formula & symmetry & system & method & remark & result & experimental value \\
\hline
K2Pt(IO3)6 & R-3 & - & DFT (r2SCAN) & - & compression modulus 29 GPa & - \\
WLi$_{6}$N$_{4}$ & No. 137 & - & DFT (r2SCAN) & - & Frohlich constant for electrons 2.00; stabilisation energy of the electron polaron 170 meV; electron effective mass including polaronic renormalisation 2.6 mₑ; dimensionless Fröhlich hole–phonon coupling constant 2.07; hole polaron binding energy 175 meV; effective mass of the hole polaron 2.8 mₑ & - \\
Ti$_{2}$RuO$_{6}$ & No. 149 & +1.5% equibiaxial strain in (0001) & DFT (PBEsol) & - & magnetization M 0.22 μB per atom & - \\
Pt$_{9}$CoMn$_{2}$ & No. 123 & - & DFT (r2SCAN) & - & product of resistivity and electron mean free path along the least favourable axis 10.5 ×10⁻¹⁶ Ω m²; spin polarisation of the current 19 % & - \\
MoTi$_{5}$ & No. 2 & - & OFR2 & - & D(E) averaged from about 0.2 eV below to about 0.2 eV above E$_{F}$ 1.192 states/eV per atom & - \\
ZnSr$_{2}$O$_{3}$ & No. 62 & point defect $\mathrm{N_{O}}$, 4c (0.02, 0.25, 0.4) & hybrid DFT (HSE06) & - & E(+/0) - E$_{VBM}$ 0.70 eV; E$_{CBM}$ - E(+/0) 3.59 eV; E(0/−) - E$_{VBM}$ 2.17 eV; E$_{CBM}$ - E(0/−) 2.12 eV & - \\
Sn$_{2}$InSb$_{3}$ & No. 139 & - & r2SCAN+rVV10 & - & abs. cross section per particle volume (small sphere in water, 400–700 nm) 6.9 μm²/μm³; abs. cross section per particle volume (small sphere in water, 700–1350 nm) 2.0 μm²/μm³ & - \\
ScSb3Te6 & R-3m & Sb on Te's site, site 6c at 0 0 0.21, in the growth that favours it most & r2SCAN+rVV10 with HSE06 band edges & - & formation energy for E$_{F}$ in the middle of the band gap 0.27 eV & - \\
Pd$_{2}$VNb & No. 123 & - & r2SCAN + spin-orbit coupling & - & MAE 0.061 meV per magnetic atom & - \\
hauerite (MnS$_{2}$) & No. 205 & - & optB86b-vdW & - & cell parameter a 5.499 Å & a = 6.101 Å (pyrite, 301 K, X-ray diffraction) \\
MoY$_{2}$Ba$_{3}$O$_{9}$ & No. 15 & - & DFT (r2SCAN) & - & Ba 5p electron count per atom (filled states) 5.9; occupied Ba 5p band centre relative to the VBM -10.71 eV; Y 4d electron count per atom (filled states) 1.3; occupied Y 4d band centre relative to the VBM -1.93 eV; Mo 4d electron count per atom (filled states) 3.4; occupied Mo 4d band centre relative to the VBM -4.14 eV & - \\
BiSnPd$_{2}$ & No. 59 & - & DFT (r2SCAN) & - & width of the hyperbolic frequency range 0.00 eV; average interband dielectric loss factor ε″ over the 800–2500 nm band 53 & - \\
Cr$_{4}$Mo$_{8}$S$_{8}$AsSe$_{15}$ & No. 156 & - & r2SCAN+rVV10 & doubtful: the moment doesn't fit the electron count, so bands are partly filled on this k-mesh & largest single-site spin moment (m$_{max}$) 2.397 μB & - \\
TiRhAl & P-62m & - & DFT (r2SCAN) & - & C11 281 GPa; C12 168 GPa; C13 106 GPa; C33 249 GPa; C44 78.0 GPa & - \\
MoNb$_{3}$CN$_{2}$ & No. 44 & - & MS-B86bl & - & D(E) averaged from about 0.2 eV below to about 0.2 eV above E$_{F}$ 0.371 states/eV per atom & - \\
Cu$_{2}$CeP$_{2}$ & No. 139 & - & PET-OMat-S (machine-learned potential) & - & single-crystal elastic constant C44 38.23 GPa; Poisson's ratio (Hill) 0.314; longitudinal wave velocity of the polycrystalline aggregate 4.798 km s⁻¹; polycrystalline shear wave velocity 2.500 km s⁻¹; θ$_{D}$ from elastic constants 330.2 K & - \\
Be$_{17}$Ca$_{12}$O$_{29}$ & No. 216 & 300 K & DFT (r2SCAN) & - & frequency ω at which the normalized cumulative κ$_{L}$ of 100 nm grains reaches 50% 79 cm⁻¹; frequency ω at which the normalized cumulative κ$_{L}$ of 100 nm grains reaches 90% 174 cm⁻¹ & - \\
GdRh4B4 & P42/nmc & (211) surface & DFT (r2SCAN) & - & vacuum work function 4.35 eV & - \\
LiLaTiO4 & P4/nmm & - & DFT (r2SCAN) & - & shear modulus 59.8 GPa; modulus of elasticity 155 GPa; negative ratio of transverse to axial strain 0.30; volumetric mass density 4.98 g/cm3; bulk modulus under hydrostatic loading 122 GPa; universal anisotropy index (5G_V/G$_{R}$ + K$_{V}$/K$_{R}$ − 6) 1.8 & - \\
CrCoO$_{4}$ & No. 62 & - & r2SCAN+U & - & atomic volume 12.5 Å^3/atom & CrCoO4 (Cmcm): volume 11.92 Å³/atom (diffraction) \\
anatase TiO$_{2}$ & - & $\mathrm{F_{O}}$-$\mathrm{Mg_{Ti}}$ associate & hybrid DFT (HSE06) & shallow levels aren't counted & q$_{min}$ (most negative stable charge) -1 e & - \\
Pd2SbTe2 & P63/mmc & - & DFT (r2SCAN) & - & volumetric mass density 8.36 g/cm3; energy relative to competing phases -7 meV per atom; energy of cohesion 3.44 eV/atom; total density of states (TDOS) at E$_{F}$ 0.43 per eV per atom & - \\
Be$_{5}$K$_{2}$As$_{4}$ & No. 63 & - & DFT (r2SCAN) & - & n-type DOS effective mass 0.48 mₑ; effective conduction band density of states (300 K) 8.3e+18 cm⁻³; energy offset of the second conduction band from the first 0.32 eV; effective mass (holes) 0.44 mₑ; m$_{dh}$* 1.2 mₑ; effective valence band density of states (300 K) 3.5e+19 cm⁻³ & - \\
Al$_{0.71}$Si$_{0.24}$Y$_{0.05}$O$_{1.62}$ glass & - & - & DFT (r2SCAN) & a learned potential made the glass & ΔE$_{f}$ -3.093 eV/atom & - \\
Sc$_{2}$Ca$_{2}$O$_{5}$ & No. 123 & - & r2SCAN+rVV10 & doubtful & hole effective mass m$_{h}$* harmonically averaged over directions 1.156 mₑ & - \\
Sn$_{2}$NiTi$_{6}$ & No. 189 & - & DFT (r2SCAN) & - & DOS(E$_{F}$) 0.57 per eV per atom & - \\
ScAsS$_{3}$ & No. 62 & point defect $\mathrm{Sc_{As}}$, under the most favorable growth conditions for the defect & r2SCAN+rVV10 with HSE06 band edges & - & formation energy for E$_{F}$ in the middle of the band gap 0.60 eV & - \\
double perovskite ZrMgLa$_{2}$O$_{6}$ & - & - & DFT (r2SCAN) & - & static dielectric constant ε$_{0}$ 27.7 & - \\
Sr$_{3}$P$_{2}$F & No. 15 & inner-shell 1s electrons of F atoms, reference: LiF, in space group 225 & DFT (r2SCAN) & - & shift in binding energy 3.45 eV; initial-state contribution to the core-level shift 5.13 eV; final-state relaxation component of ΔBE -1.68 eV & - \\
Au$_{5}$Pt & No. 12 & - & DFT (r2SCAN) & - & compression modulus 169 GPa & - \\
Ni$_{4}$Ag$_{3}$LaO$_{12}$ & No. 204 & - & r2SCAN+DMFT at 600 K & - & magnetic-ion PDOS normalized to the total DOS at the poorer DMFT gap edge (0 when the gap is absent or determined by a wide band) 0.00 % & - \\
YMgSi & P-62m & - & DFT (r2SCAN) & - & Y magnetic moment 0.25 μB; Mg magnetic moment 0.07 μB & - \\